Computed values

orthorhombic N6Ta3VW2 (Pmm2) | PET-OMAD-S (machine-learned potential) | formation energy per atom -1.05 eV per atom
tetragonal GeLi (I41/amd) | r2SCAN | formation energy per atom -0.27 eV per atom
Zr6Ni7Al16 (Fm-3m) | r2SCAN | formation energy per atom -0.68 eV per atom
wurtzite SeZn | r2SCAN+rVV10 | formation energy per atom -0.82 eV per atom [experiment: SeZn (F-43m): formation enthalpy = -170 kJ/mol (at room temperature, by oxide-melt solution calorimetry)]
tetragonal As2Ba2O2Zn3 (I4/mmm) | r2SCAN | formation energy per atom -1.47 eV per atom
tetragonal As2CuLi2Ru (P4/nmm) | r2SCAN+rVV10 | formation energy per atom -0.49 eV per atom
orthorhombic NbPt3 (Pmmn) | PBE | formation energy per atom -0.67 eV per atom
monoclinic Rb2O2H(OH)·H2O (Pm) | r2SCAN+rVV10 | formation energy per atom -1.12 eV per atom
tetragonal MgPt (P4/mmm) | r2SCAN | formation energy per atom -0.91 eV per atom [experiment: MgPt (P213): formation enthalpy = -157 kJ/mol (at 298 K, by solution calorimetry)]
orthorhombic As2Cs2Pt (Cmcm) | PBE | formation energy per atom -0.33 eV per atom
trigonal Al5CuNiPt2 (P3m1) | LDA (remark: doubtful: it includes the strain energy of another functional's geometry) | formation energy per atom -0.51 eV per atom
Mg4ScPS4 (Cm) | HSE06 | formation energy per atom -1.57 eV per atom
CaAl2O4 (Cmcm) | r2SCAN | formation energy per atom -3.24 eV per atom [experiment: CaAl2O4 (orthorhombic): formation enthalpy = -2326 kJ/mol, or -3.444 eV/atom]
BaGa2O4 (Ama2) | r2SCAN | formation energy per atom -2.44 eV per atom
cubic AlF6Lu (Fm-3m) | PBE0 | formation energy per atom -4.00 eV per atom
tetragonal Cs2I4Pd (I4/mmm) | r2SCAN | formation energy per atom -1.15 eV per atom